{"formula": "orthorhombic CaSrGe", "sg": "Pnma, #62", "xc": "HSE06", "net magnetic moment μ [μ_B/atom]": 0.00}
{"formula": "rhombohedral InLaS2", "sg": "R-3m, #166", "xc": "optB86b-vdW", "average volume per atom [A^3/atom]": 28.4}
{"formula": "BeTe", "sg": "F-43m", "xc": "PBEsol", "average volume per atom [A^3/atom]": 22.0}
{"formula": "trigonal PdZnTeO6", "sg": "P312, #149", "case": "gap: HSE06, wavelength: 589, thickness: 500", "xc": "r2SCAN with independent particles and HSE06's gap", "IPA optical dielectric constant": 5.45}
{"formula": "orthorhombic distrontium germanide", "sg": "Pnma, #62", "xc": "r2SCAN+rVV10", "conduction-band density of states effective mass [m_0]": 0.345, "smallest principal value of the conduction-band effective mass tensor [m_0]": 0.14, "m*e along the heaviest axis [m_0]": 0.623, "vertical energy gap from the conduction band edge to the next band up [eV]": 0.37, "hole density-of-states effective mass [m_0]": 1.748, "minimum eigenvalue of the hole effective-mass tensor [m_0]": 0.419}
{"formula": "zinc blende gallium monoarsenide", "xc": "PBEsol", "a-axis lattice constant [Å]": 5.660, "mass density [g/cm3]": 5.298, "avg. NN distance rNN [Å]": 2.451, "minimum first-shell distance around As [Å]": 2.451, "d_max from As to its first coordination shell [Å]": 2.451, "observed": "a = 5.653 Å (cubic zinc blende, XRD peak at bulk reference position), density 5307 kg/m³ (cubic, single crystal)"}
{"formula": "SrCP2", "sg": "R-3m", "xc": "PBEsol", "remark": "without LO-TO splitting", "maximum zone-center phonon frequency (no LO-TO splitting) [cm^-1]": 1278}
{"formula": "trigonal AlBN2", "sg": "P3m1, #156", "case": "under 4 GPa", "xc": "PBEsol", "total (electronic + ionic) dielectric constant": 10.1}